DFT results

r²SCAN predicts that AuSnSb (F-43m, #216) has an isotropic Poisson ratio (VRH) of 0.453, an aggregate compressional wave velocity V_P of 3.008 km s⁻¹, a polycrystalline transverse sound velocity of 0.878 km s⁻¹ and a Debye temperature from elastic constants of 100.6 K.
r²SCAN gives ScRh4Sn6 (I-42m) an E_f of -0.53 eV atom⁻¹.
r²SCAN gives Ni4PdIn (F-43m, #216) an E_f of -0.06 eV atom⁻¹.
r²SCAN gives Ba2CaSi4B2O14 (I-42m, #121) an elastic modulus c11 of 173 GPa, an elastic modulus c12 of 78.7 GPa, an elastic modulus c13 of 53.0 GPa, an elastic modulus c33 of 144 GPa, an elastic modulus c44 of 44.8 GPa and an elastic modulus c66 of 47.5 GPa.
r2SCAN+rVV10 gives RbScAu2Sb2 (P-3m1, #164) an imaginary part of the dielectric constant due to interband transitions at 3 eV of 7.7 and an imaginary part of the dielectric constant due to interband transitions at 5 eV of 8.1.
r²SCAN gives Sc2GeSe (R-3m, #166) a B_0 of 80 GPa.
r2SCAN+rVV10 gives Rb3Cd2Cl7 (I4/mmm) an electron DOS effective mass of 0.53 m_0, a N_c at 300 K of 9.7e+18 cm^-3, a ΔE to next CB of 1.15 eV, an effective mass of holes of 1.9 m_0, a m*_DOS,h of 11 m_0 and a hole effective density of states (Nv) at 300 K of 9.5e+20 cm^-3.
HSE06 predicts that K2AcReO6 (Fm-3m, #225) has a calculated band gap E_g of 3.01 eV.
r²SCAN gives Pt12CuZn3 (P4/mmm, #123) a D(E_F) with spin-orbit interaction of 0.82 per eV per atom and an atomization energy per atom with SOC of 4.67 eV atom⁻¹.
HSE06 gives Rb2CoTe2 (Ibam, #72) a calculated band gap E_g of 2.82 eV.
r2SCAN+U+rVV10 predicts that (VO)2(SeO3)2·5H2O (C2/c) has an elastic modulus c46 of 0.8 GPa.
r2SCAN+U gives CoPtTeO6 (P4_2nm, #102) a rate of change of the band gap with pressure of 20.5 meV/GPa, a calculated change in band gap per unit volumetric strain of -4.27 eV, a calculated direct band gap deformation potential ∂E_g,dir/∂ln V of -4.33 eV, a d ln M/d ln V of 0.05 and an inverse volume compressibility of 209 GPa.
Measurements on unstrained SrO (Fm-3m) find a volume of 17.19 Å³/atom (298 K, diffraction). r²SCAN predicts that NaCl-type strontium monoxide ((001) in-plane biaxial strain of -1.6%) has a volume of 16.8 Å³ per atom.
PBE0 gives the (Si_Ge + V_Ge) complex in alpha-quartz germanium(IV) oxide (remark: Si_Ge–v_Ge(0) has rearranged away from the named sites; the host may rearrange around Si_Ge–v_Ge(0); Si_Ge–v_Ge can rearrange into a lower defect; v_Ge can rearrange into a lower defect) an association energy (positive = bound) for Si_Ge⁰ + V_Ge⁰ ⇌ (Si_Ge-V_Ge)⁰ of 0.32 eV.
r²SCAN predicts that Ac4O2S3F2 (P-3m1, #164) has an effective mass of holes in the a–b plane of 2.0 m_0 and a hole mass parallel to the c-axis of 3.9 m_0.
r2SCAN + SOC gives Sc3Fe7Cu2 (R-3m, #166) a spin magnetization of 1.00 T.
r²SCAN predicts that Hf6AgAs2 (P-62m) has an Ag-site V_zz of 5.41 ×10²¹ V/m², a η_Q(Ag) of 0.00, an As-site V_zz of 0.23 ×10²¹ V/m², a η_Q(As) of 0.00, an As quadrupolar coupling constant C_Q (absolute value) of 1.74 MHz and a max. NQR freq. (As) of 0.869 MHz.
r²SCAN gives SnHfSiGeO7 (P1, #1) a wavenumber of the lowest-lying optical phonon at the Brillouin zone centre (negative if imaginary) of 67.32 1/cm.
GGA-PBEsol gives MnRu2Sn (R-3m, #166) a volume of 14.6 Å³ per atom.
r²SCAN gives Ti2Sb (Pnma, #62) an E_f of -0.52 eV atom⁻¹.
r2SCAN+U gives Bi2NiTiO6 (R3, #146) a Ni spin moment magnitude (with SOC) of 1.69 μ_B.
r2SCAN and HSE06 gives LaAu2(SO4)4 (C2/m, #12) a highest polar LO phonon frequency of 1277 1/cm.
r2SCAN+D3(BJ)-ATM predicts that the Cs_K⁰ defect in Cs2KRhF6 (Fm-3m, #225) (relative to the pure elements, supercell of 40 atoms) has a defect formation energy of 1.16 eV.
r²SCAN gives CoPdP (P4/nmm, #129) a ρ_calc of 8.76 g/cm3, an energy above the lowest-energy combination of other phases of -60 meV atom⁻¹, an energy of cohesion of 4.61 eV atom⁻¹ and a D(E_F) of 0.23 per eV per atom.
r²SCAN predicts that Ti5Fe4Au (P4/mmm) has a mean Bader basin volume V_Bader of Ti of 10.3 Å^3, a mean Bader basin volume V_Bader of Fe of 17.0 Å^3 and a mean Bader basin volume V_Bader of Au of 22.6 Å^3.
r²SCAN gives TiMo3 (Fm-3m, #225) an elastic modulus c11 of 371 GPa, an elastic modulus c12 of 159 GPa and an elastic modulus c44 of 50.8 GPa.
r²SCAN gives ErOsB4 (Pbam, #55) a lightness in the CIE L*a*b* color space of 69, a redness (a*) of 1, a CIELAB b* (+ yellow, − blue) of -2 and a CIELAB chroma C* of 2.
r²SCAN predicts that trisodium niobate (Na3NbO4) (I-42m, #121) has a net magnetization of 0.00 Bohr magnetons per atom.
r²SCAN gives Sr5InAl2 (I4/mcm, #140) a maximum ρλ over the transport axes of 53.1 ×10⁻¹⁶ Ω m² and a current spin polarisation P of 27 %.
r²SCAN gives trilithium tantalate (Li3TaO4) (P2/c, #13) an E_f of -2.71 eV atom⁻¹.
r²SCAN predicts that Nb6Zn6N (Fd-3m, #227) has a DOS(E_F) of 0.37 per eV per atom.
vdW-DF2 predicts that L21 TiCu2Al has a wavenumber of the lowest-lying optical phonon at the Brillouin zone centre (negative if imaginary) of 131.9 1/cm.